DFT results

Ag2GaAlSe4 in I-4, (110) surface, ending in Se over AgAl, from the bulk band edges by r2SCAN+rVV10 → E_vac − E_VBM 5.84 eV
Zr₂Ni₂InSb(101) in I4̄2d, no. 122, outermost layer ZrSb, subsurface Ni, from the bulk band edges by r²SCAN → E_vac − E_VBM 4.30 eV
GeS in R3m, (11-20) surface, 9.4 Å film by PBEsol+SOC → E_vac − E_VBM 4.69 eV; vs lab value: GeS (orthorhombic (GeS-type, Pnma)): surface ionisation energy 5.7 eV (photoemission)
CrWF₆(101̄4) in R3̄, no. 148, outermost layer F, subsurface F and CrWF₂, from the bulk band edges by HSE → E_vac − E_VBM 5.96 eV
Na₂In₂SiS₆(010) in Cc, no. 9 by r²SCAN → E_vac − E_VBM 5.23 eV
Rb₂Co₃S₄(112) in Ibam, no. 72, outermost layer a half-occupied layer of Co, subsurface RbS, from the bulk band edges by r²SCAN → E_vac − E_VBM 4.12 eV
stannite-type Cu₂CdSnTe₄(110), outermost layer CdSnTe₂, subsurface Cu₂Te₂, from the bulk band edges by HSE → E_vac − E_VBM 5.36 eV
C₁₀H₁₂FeN₆O₂PdS₄(011) in P1̄, no. 2, outermost layer C, subsurface H, from the bulk band edges by HSE → E_vac − E_VBM 5.40 eV
Cu₂HgGeSeS₃(110) in Cm, no. 8, outermost layer a half-occupied layer of Hg, subsurface Se, from the bulk band edges by HSE → E_vac − E_VBM 5.28 eV
Bi₂Cu₂O₂TeSe(102) in P4mm, no. 99, outermost layer Cu, subsurface O and Se, from the bulk band edges by HSE → E_vac − E_VBM 4.67 eV
LaY3S6 in P21/m, (010) surface, 6.0 Å film by HSE → E_vac − E_VBM 6.45 eV
Ba3MoN4 in Pbca, (021) surface by r²SCAN → E_vac − E_VBM 2.59 eV
Y2CoCrO6 in P21/c, (010) surface, ending in 2 O over Y, from the bulk band edges by HSE → E_vac − E_VBM 6.48 eV
BiCuF₆(011̄2) in R3̄, no. 148, outermost layer F, subsurface 2 F, from the bulk band edges by HSE → E_vac − E_VBM 9.06 eV
palladium diphosphide(100) in C2/c, no. 15, outermost layer P, subsurface Pd, from the bulk band edges by r²SCAN → E_vac − E_VBM 5.37 eV
Ca₆Te₅Se(131) in C2/m, no. 12, outermost layer Ca₆Te₅Se, subsurface Ca₆Te₅Se, from the bulk band edges by HSE → E_vac − E_VBM 4.92 eV
BaFeF₄(010) in Cmc2₁, no. 36 by r2SCAN+rVV10 → E_vac − E_VBM 3.69 eV
SrYAgSe₃(001) in Cmcm, no. 63, outermost layer a half-occupied layer of SrAgSe, subsurface Se, from the bulk band edges by HSE → E_vac − E_VBM 5.24 eV
ZrTaN₃(110) in Pnma, no. 62 by r²SCAN → E_vac − E_VBM 6.01 eV
K5AuP2 in P63/mmc, (10-11) surface, ending in K over K, K and KP, from the bulk band edges by HSE → E_vac − E_VBM 1.97 eV
NiGeO3 in R-3, (0001) surface, ending in Ni over 3 O, from the bulk band edges by HSE → E_vac − E_VBM 6.42 eV
AgAl₃As₂Se₂(001) in P4̄m2, no. 115 by r²SCAN → E_vac − E_VBM 5.49 eV
Li₂CaI₄(110) in C2/m, no. 12, 17.3 Å film by HSE → E_vac − E_VBM 7.16 eV
magnesium zirconate(0001) in R3̄, no. 148 by r²SCAN → E_vac − E_VBM 6.13 eV